First-principles data

formula  symmetry  theory  volume [Å³ per atom]  measured
V6O13  Cm  r²SCAN+U  11.5  V6O13 (Pc): volume 11.52 Å³/atom (95 K, diffraction)
GaCo  P2_1, monoclinic  r2SCAN  12.3  GaCo (Pm-3m): volume 11.98 Å³/atom (diffraction)
Ba6Bi3O2  I4/mmm  r²SCAN+rVV10  36.3  -
MnHg2CsI8  P-1, triclinic  r²SCAN+U+rVV10  40.8  -
UTl2Br8  C2/m, monoclinic  r²SCAN+rVV10  36.6  -
Cd2BaSbP  P3m1, trigonal  r²SCAN+rVV10  28.7  -
Cu3Rh2  R-3m, rhombohedral  r2SCAN  12.6  -
Ta6Ca4O19  I23, cubic  r²SCAN+rVV10  13.5  -